DFT results

r²SCAN+rVV10 gives NbNTe (P4/nmm) (remark: the magnetic order is undecided) a largest site-resolved magnetic moment of 0.11 μB, a μ$_{0M}$ of 0.04 T, an unsigned degree of spin polarisation at E$_F$ of 65 % and a FM stabilisation energy against the most favourable competing order of 3 meV per magnetic atom. the Bethe-Salpeter equation (on r²SCAN's bands) predicts that CaCs$_2$H$_4$ (#139) has an E$_b$^BSE (lowest singlet exciton) of 0.827 eV, a splitting between the lowest singlet and the lowest bright exciton of 0.000 meV, a total oscillator strength per unit volume of the lowest-energy bright exciton of 2.77 per nm³, a lowest bright exciton oscillator strength for optimally polarised light of 4.2 per nm³ and a ΔE$_{ST}$ of 308.0 meV. r²SCAN predicts that Ni$_4$Th$_4$Si$_7$ (#63) has a magnetization M of 0.0 Bohr magnetons per atom. r²SCAN gives CaTb2S4 (I-42d) (no spin) a formation energy per atom of -2.4 eV atom⁻¹. isotropic Eliashberg theory in PBEsol predicts that YCaH$_4$ (#123) has a superconducting critical temperature T$_c$ from the isotropic Eliashberg equations of 0.0 K. r²SCAN+U gives CrNi$_2$LiO$_4$ (#74) a crystal density of 5.64 g/cm3 and an energy relative to competing phases of 66 meV atom⁻¹. phonons alone in r²SCAN, at 300 K gives WNiP2 (P63/mmc) a r2SCAN electron mean free path at 300 K of 11.8 nm. GGA-PBEsol predicts that chalcopyrite CuBS$_2$ has a crystal density of 4.18 g/cm3. a fit to the RPA's screening (on r²SCAN's bands) gives SnGaCaN$_3$ (#160) a range-separation parameter of 1.42 Å⁻¹. GGA-PBEsol gives RuO2 (P42/mnm) (-0.5% uniaxial strain along [001]) a phonon-induced electrical resistivity parallel to the basal plane at 300 K of 42.10 μΩ cm, an e-ph resistivity at 300 K (I ∥ c) of 43.45 μΩ cm, an electron-phonon coupling constant λ of 1.116 and a 300 K electron mean free path of 4.273 nm. Measurements on unstrained RuO2 (P42/mnm) find a resistivity of 36.1 μΩ cm (single crystal, 300 K) and a resistivity of 36 μΩ cm (along c, 295 K, AC four-probe). r²SCAN gives WCdN$_2$ (#194) an average volume per atom of 11 A^3/atom. VASP (PBEsol with hybrid band edges) gives 4H-SiC, doped with 10^18.85 cm⁻³ Al, grown at 2100 °C with anion share 1 and 10^−1 bar of hydrogen (remark: hydrogen from H2 or its compound with the anion, whichever gives it the lower chemical potential) a decimal logarithm of the hole number density per cubic centimetre of 16.51, an acceptor energy level of 0.354 eV and a supersaturation in energy terms of -1.11 eV.